At the HSEsol level, orthorhombic rubidium germanium chloride (space group Ama2) shows a theoretical band gap of 4.49 eV. In the lab, RbGeCl3 (P21/m) shows an optical gap of 3.9 eV (powder, UV-visible absorption edge). At the rev-vdW-DF2 level, trigonal germanium dibromide (space group P-3m1) shows a total magnetic moment per atom of 0.00 μ_B/atom. At the DFT-LDA level, the point defect P(Si) (site 4 of 9) in rhombohedral GeSi9 (space group R3m) (1-in-27 replacement) (remark: doubtful: it includes the strain energy of another functional's geometry) shows a ΔE_sub of 0.20 eV. At the HSE06 hybrid DFT level, rhombohedral perovskite mercury titanate (space group R-3c) shows a K_HSE06 of 212 GPa, a shear modulus (HSE06) of 92 GPa and an E (HSE06) of 242 GPa. According to DFT (PBEsol), cubic CdTh3N (space group Pm-3m) has a 300 K nanowire resistivity for a square cross section 8 nm on a side of 25.1 micro-ohm cm. According to DFT (PBE), tetragonal Al2GaSb3 (space group I-4m2) (uniaxial strain ∥ [001]: +1%, transverse dimensions constant) has a theoretical Eg (direct) of 0.741 eV. According to r2SCAN meta-GGA, cubic RhNbGe (space group F-43m) has a D_calc of 8.51 g cm⁻³, a signed distance to the hull of all other phases (positive above) of 7 meV/atom and a cohesive energy (E_coh) of 5.91 eV atom⁻¹. According to r2SCAN meta-GGA, rhombohedral MoBi6O12 (space group R-3) (temperature: 300) has a four-phonon scattering rate of heat-carrying phonons normalized to their total rate at 300 K (Boltzmann equation, r2SCAN functional) of 22 % and a thermal-conductivity-weighted median phonon mean free path at 300 K from r2SCAN BTE calculations of 6.5 nm. At the r2SCAN meta-GGA level, NaBiTi2O6 (space group R-3) shows a ΔEf of -2.62 eV atom⁻¹. According to DFT (PBE), Mn3IrN (space group P-4m2) has a D_calc of 10.73 g cm⁻³, a signed distance to the hull of all other phases (positive above) of 9 meV/atom, a cohesive energy (E_coh) of 5.15 eV atom⁻¹ and an electronic density of states at the Fermi level N(EF) of 0.53 per eV per atom. According to HSE06 hybrid DFT, rhombohedral Cr2SbAsO6 (space group R3) has a theoretical band gap of 4.03 eV. According to RPBE, NiCuAl (space group P3m1) has a N(E) within ~0.2 eV of EF of 0.546 states/eV per atom, a mean Fermi velocity ⟨vF⟩ of 4.816 10⁵ m/s, a Drude plasma energy ħω_p averaged over directions of 5.912 eV, an intraband plasma frequency ωp (E ∥ ab) of 5.368 eV, an intraband plasma energy for polarisation parallel to the c axis of 6.872 eV and a direction-averaged ρλ of 8.623 10⁻¹⁶ Ω m². According to r2SCAN meta-GGA, monoclinic AlFe4LiO8 (space group C2/m) has a D_calc of 4.61 g cm⁻³ and a cohesive energy (E_coh) of 5.36 eV atom⁻¹. At the r2SCAN+U level, rhombohedral GaMn2Na2O4F (space group R-3m) shows a D_calc of 4.42 g cm⁻³. At the DFT (PBEsol) level, cubic SnCaF6 (space group Fm-3m) shows a lowest optical-branch frequency at the BZ center (negative for an imaginary mode) of -28.48 1/cm. According to DFT (PBE), Ca2CoNi2Al (space group Cmcm) has a ΔEf of -0.18 eV atom⁻¹.